Calculated properties

Ge₂SSe (Pmc2₁, orthorhombic) was studied in rev-vdW-DF2, where its computed direct band gap equals 1.081 eV. Experimentally, Ge2SSe (alloy, Pnma) has a smallest direct gap of 1.38 eV (polarised absorption and photoreflectance).
Within VASP (PBE+U), Sr in AlN is found to have a defect level (VBM = 0) of 1.495 eV, a log₁₀ of the hole capture coefficient C_p of -9.81 cm³/s, a photoluminescence energy of 3.49 eV and a rate coefficient for radiative electron capture of 0.163 10⁻¹³ cm³/s.
Within PET-MAD, by heating in classical dynamics, TaO₅As (Cmc2₁, orthorhombic) (temperature: 1200) is found to have a lowest temperature at which the thermally averaged structure changes symmetry on heating in MD with a foundation-model potential of 112 K.
Within the Bethe-Salpeter equation (on r²SCAN's bands), Sr(PF6)F (P21/c) (gap: G0W0) is found to have an E_b^BSE (lowest singlet exciton) of 1.491 eV, an energy of the first non-dark singlet exciton relative to the lowest singlet of 95 meV and an E(S_1) − E(T_1) of 217.0 meV.
Within PET-OMAD-S (machine-learned potential), Ga₃AlP₄ (P4̄3m, cubic) is found to have a heat of formation of -0.44 eV/atom.
ZnCa₃F₈ (Cmmm, orthorhombic) (-3.6% biaxial strain in the (100) plane, other dimensions held) was studied in DFT (PBE), where its strain energy equals 25.12 meV per atom and its average in-plane stress (tensile positive) equals -7.916 GPa.
VRuF₈ (P2/c, monoclinic) was studied in r²SCAN+U, where its V/N equals 12.7 Å^3/atom.
Within r²SCAN+U, Ba2MnUO6 (Fm-3m) is found to have a site magnetic moment (max.) of 4.17 Bohr magnetons, a magnetisation μ_0M of 0.38 T and an energy of the lowest non-ferromagnetic order relative to the ferromagnetic state of 1 meV per magnetic atom.